First-principles data

Pb2NbTaO6 in P4/mmm by GGA-PBEsol → D(E) averaged from about 0.2 eV below to about 0.2 eV above EF 0.417 states/eV per atom
Rb₂YBiO₄ in P2/m, No. 10 by r²SCAN shifted to the HSE06 gap with spin–orbit coupling → n(0) 2.09, optical dielectric constant 4.38, refractive index n (λ = 589 nm) 2.19, static electronic birefringence 0.151, 589 nm birefringence 0.167, Abbe number (νd) 14
FeW₆O₁₂ in R3, No. 146 by r²SCAN → volume per atom 12.9 Å³ per atom
Sc₆SiTe₂ in Pnma, No. 62 by r²SCAN → electron occupation of the 5p subshell per tellurium atom 4.6, occupied Te 5p band centre relative to EF -4.27 eV
Ca₃LaP₂N in Immm, No. 71 by r²SCAN → G 41.7 GPa, elastic modulus (E) 103 GPa, Poisson's ratio 0.24, density 3.32 g cm⁻³, bulk modulus under hydrostatic loading 66.4 GPa, universal anisotropy index A^U 0.27
Bi₂Cu₂O₂SeS in P4mm, No. 99 by r²SCAN → optical dielectric constant 11.8, ionic permittivity 92.2, refractive index 3.43, birefringence magnitude 0.233, optical reflectivity at photon energies below Eg 0.301, electronic polarizability 25.0 Å³ per formula unit
ReAuGa₂ in Pmma, No. 51 by r²SCAN (remark: doubtful: it relaxed to a cell whose proportions differ from the given one's by over 8%) → ΔEf 0.07 eV/atom
CuHgMnSnSe4 in I-4 by r²SCAN+rVV10 → volume per atom 26.1 Å³ per atom
Ce3Pd3Bi4 in I-43d by HSE → volume per atom 26.1 Å³ per atom
AlGaN₂(0001̄) contacted by AuCu₃ by r²SCAN with HSE06 band edges (remark: this method failed its lab check) → barrier height ΦBn 2.76 eV, barrier height ΦBp 1.42 eV
ordered Mg₀.₂₅Hg₀.₂₅Cd₀.₅S in I4̄2m, No. 121, Cd-on-Mg antisite defect by HSE → (0/2+) charge transition level above the VBM 0.18 eV, (0/2+) charge transition level below the CBM 2.03 eV
PtS2 on Mo0.5W0.5Se2 by HSE06 with r²SCAN's spin-orbit shift → calculated band gap Eg of the bottom layer 1.76 eV, calculated band gap Eg of the top layer 2.62 eV
CaRhIrP₂ in C2/m, No. 12 by r²SCAN → reflectance at 450 nm 43 %, reflectance at 550 nm 40 %, reflectance at 633 nm 41 %, reflectance at 650 nm 41 %
ordered Si₀.₄₃₇₅Ge₀.₅₆₂₅ in P3m1, No. 156, +1.6% uniaxial strain along [0001] by GW (G0W0 from r²SCAN) → calculated bandgap 0.67 eV
Ag₆TeS₂ in C2/m, No. 12 by r²SCAN+rVV10 → average Ag Bader charge 0.28 e, average Te Bader charge -0.36 e, average S Bader charge -0.66 e
ordered Sn₀.₅Ge₂.₅C in R3m, No. 160 by PET-OMAD-S (machine-learned potential) → softest optical mode frequency at q = 0 (negative if unstable) 45.50 cm^-1
C₁₀H₂₆Cl₂MgN₆O₈ in P1̄, No. 2 by r²SCAN+rVV10 → effective mass of electrons 5.60 m_0
LaLuTa₂N₄O₂ in Fmm2, No. 42 by mBEEF → harmonic mean of the directional hole effective masses 0.477 m_0, 50th-percentile optical transition energy 4.949 eV
Rh₆PtGa in C2/m, No. 12 by r²SCAN → principal component of the electric field gradient at the gallium site -0.75 ×10²¹ V/m², (Vxx − Vyy)/Vzz at the Ga site 0.11, unsigned quadrupole coupling constant (QCC) of Ga 3.10 MHz, highest pure quadrupole resonance frequency of gallium 1.56 MHz
NpZn₃As₃ in R3̄, No. 148 by r²SCAN → valence-band hole effective mass within the ab plane 0.42 m_0, m*h,∥c 0.27 m_0
RbO2H2F in P-421m by r²SCAN → √⟨u_c²⟩ of Rb at 298 K 0.162 Å, root mean square atomic displacement (Rb, ⊥ c, 298 K) 0.162 Å, √⟨u_c²⟩ of O at 298 K 0.194 Å, root mean square atomic displacement (O, ⊥ c, 298 K) 0.185 Å, √⟨u_c²⟩ of H at 298 K 0.191 Å, root mean square atomic displacement (H, ⊥ c, 298 K) 0.197 Å
PdSe₂ in P2₁/c, No. 14, Sb-for-Se substitution, in the growth that favours it most by r²SCAN+rVV10 with HSE06 band edges (remark: further charges may be stable) → E_f(q = -1, EF = E_VBM) 1.43 eV
GaN(101̄0) contacted by TaRh₃ by r²SCAN with HSE06 band edges (remark: this method failed its lab check) → barrier height ΦBn 0.93 eV, barrier height ΦBp 2.23 eV
Ge₂N₂O in Cmc2₁, No. 36 by GGA-PBEsol → volume per atom 13.9 Å³ per atom [experiment: volume = 13.68 Å³/atom (diffraction)]
Zr2ON2 in P1 by r²SCAN → stiffness coefficient c24 -0.5 GPa, stiffness coefficient c25 -0.5 GPa, stiffness coefficient c26 -6.6 GPa, stiffness coefficient c34 -0.3 GPa, stiffness coefficient c35 -1.3 GPa, stiffness coefficient c36 7.9 GPa
CoTi₃Cu₄ in P4mm, No. 99, on the lattice of CoNi3Cu4 by r²SCAN → avg. NN distance rNN 2.416 Å, ⟨dNN⟩ (Ti site, 12-fold coordination) 2.556 Å
Ti(0001) on a NaCl(110) substrate by r²SCAN+rVV10 → film–substrate separation 2.01 Å
PbTi₃O₇ in R3̄, No. 148 by r²SCAN → calculated minimum direct energy gap 2.67 eV
P3221 SiO2(01-11) on F-43m InP(110) by r²SCAN+rVV10 → shortest nearest-neighbor distance across the interface 1.68 Å
La₆P₃Se₂S in C2/m, No. 12 by r²SCAN+rVV10 → intraband plasma frequency 3.94 eV, rms Fermi velocity ⟨v_F²⟩^(1/2) 6.50 ×10⁵ m/s, ρ0 × λ 21.5 ×10⁻¹⁶ Ω m², lowest free-carrier plasma energy 3.77 eV, highest plasma frequency ωp in any direction 4.07 eV, product of resistivity and electron mean free path along the most favourable axis 20.6 ×10⁻¹⁶ Ω m²
Cu₄OF₆ in P4₂/nmc, No. 137 by r²SCAN+U → magnetic moment per atom 0.00 μ_B/atom
SrCrF₆ (1 0 0) surface in C2/m, No. 12, F termination above 2 F, from the bulk band edges by r²SCAN+U → surface ionization energy 8.04 eV